Simulation summary

With r2SCAN meta-GGA, we obtain for V3Fe4Al (space group Pmmm, #47) a density of 6.68 g/cm³.
With r2SCAN meta-GGA, we obtain for CoRu5 (space group P-6m2) a net moment of 0.00 μB/atom.
With HSE06 hybrid DFT, we obtain for LaAlO3 (space group Cmcm) a calculated band gap of 6.08 eV. In experiments on LaAlO3 (R-3c), the band gap is 5.6 eV (single crystal, optical measurement).
With r2SCAN meta-GGA, we obtain for Al as a dilute alloying solute in Sc3Si5 (space group P-62m, #189) a heat of solution of Al of -0.12 eV, a heat of solution of Al at saturation of 0.10 eV and a change of volume by one atom of Al of 3.9 Å³.
Calculations on PbZn4SSe4 (space group I-4m2, #119) with PET-OMat-S (machine-learned potential) yield a lowest optical phonon at the zone centre (negative if imaginary) of 11.17 cm⁻¹.
With r²SCAN+rVV10 with HSE06 band edges, we obtain for a P antisite on the S site (P_S) in HgIn4P4S (space group R3m, #160) (under the most favorable growth conditions for the defect) a formation energy with Fermi level in mid gap of 0.54 eV.
Calculations on Ag2CuSiTe4 (space group I-4, #82) with r²SCAN+rVV10 yield a unscreened plasma energy of free electrons of 2.62 eV, a lowest plasmon of 14.30 eV, a sunlight absorbed by an opaque piece of 69 %, a daylight through a 10 nm film of 63 %, a width of hyperbolic range of 0.00 eV and a mean interband ε2 from 800 to 2500 nm of 6.6.
With r²SCAN+rVV10, we obtain for P63/mmc Sr (10-11)/I41/amd Mo2N (100) a work of separation of 1.75 J/m², a shortest distance across of 2.63 Å and a contact potential of -1.43 eV.
With DFT (PBEsol), we obtain for Ti2TaSi2 (space group P4/mbm, #127) an elastic constant C33 of 244.0 GPa, an elastic constant C44 of 132.9 GPa, a Poisson's ratio (Hill average) of 0.222, a longitudinal speed of sound in a polycrystal of 6.764 km/s, a transverse speed of sound in a polycrystal of 4.046 km/s and an elastic Debye temperature of 541.2 K.
Calculations on Pd6AgAs (space group C2/m, #12) with r2SCAN meta-GGA yield a permittivity at 633 nm (ε1) of -8.0 and a permittivity at 633 nm (ε2) of 17.
Calculations on Ba5RhPd (space group C2/c, #15) with r2SCAN meta-GGA yield a states at the Fermi level of 0.68 per eV per atom.
Calculations on MnGa2Br2Cl6 (space group C2/m) with r²SCAN+U+rVV10 yield a mean Bader basin volume (Mn) of 11.5 Å³, a mean Bader basin volume (Ga) of 11.4 Å³, a mean Bader basin volume (Br) of 40.6 Å³ and a mean Bader basin volume (Cl) of 30.8 Å³.